Computed values

formula; symmetry; system; theory; remark; result
Sr5Ca3Si4; Pm; holes; HSE06+SOC; -; "Seebeck coefficient at 900 K and a carrier concentration of 1e+18 cm⁻³ 95 uV/K; Seebeck coefficient at 900 K and a carrier concentration of 1e+19 cm⁻³ 487 uV/K; Seebeck coefficient at 900 K and a carrier concentration of 1e+20 cm⁻³ 309 uV/K; Seebeck coefficient at 900 K and a carrier concentration of 1e+21 cm⁻³ 137 uV/K"
BaPrAlSe4; P21/m; -; r²SCAN+rVV10; -; "mh* along b 0.25 m₀; hole mass 5° off the bc-plane normal 3.0 m₀; effective mass of holes at 5° to the c-axis 5.0 m₀"
corundum-type V2O3; R-3c; (10-11) surface, ending in O over V, O and V; r²SCAN; -; magnetic moment within the atomic spheres of the uppermost V atoms 0.48 Bohr magnetons
HfZrPtCu; Amm2; -; r²SCAN; -; "interband ε2 at 3 eV 11; interband ε2 at 5 eV 9.3"
SrS2(100) [I4/mcm]/BiOCl(001) [P4/nmm] interface, coincidence cell 2; -; -; r²SCAN+rVV10 with HSE06 band edges; -; "valence band step from BiOCl to SrS2 3.11 eV; conduction band step from BiOCl to SrS2 2.12 eV"
Sc9Sn3N2; P-3m1; -; r²SCAN; -; theoretical band gap including spin-orbit coupling 0.00 eV
Mg3Si4O10F2; P-1; -; a hybrid's calculation of manganese's light (HSE06 ΔSCF on r²SCAN+U's structure, scaled to measurement); -; emission energy Eem of Mn²⁺ 1.682 eV
NbB(010) [Cmcm]/Ba2ZrO4(001) [I4/mmm] interface, coincidence cell 2; -; -; r²SCAN+rVV10; this method failed a lab check: work of separation; work of separation (WoS) 1.16 J/m^2
ScTaO3S; P-1; -; r²SCAN+rVV10; -; volume per atom 13.5 Å³ per atom
Sr8Ag2In; C2/m; -; r²SCAN; -; "Sr 4d partial density of states at the Fermi level per eV per Sr atom 0.64; Ag 4d partial density of states at the Fermi level per eV per Ag atom 0.020; In 5s partial density of states at the Fermi level per eV per In atom 0.019; In 5p partial density of states at the Fermi level per eV per In atom 0.85"
In2Te5; C2/m; two-dimensional crystal, 4 layers thick; HSE06+D3; -; cleavage energy Ecl 0.21 J/m^2
SrCu6Ge2; P4/mmm; -; r²SCAN; -; "Sr 4d partial density of states at the Fermi level per eV per Sr atom 0.31; Cu 3d partial density of states at the Fermi level per eV per Cu atom 0.11; Ge 4s partial density of states at the Fermi level per eV per Ge atom 0.046; Ge 4p partial density of states at the Fermi level per eV per Ge atom 0.39"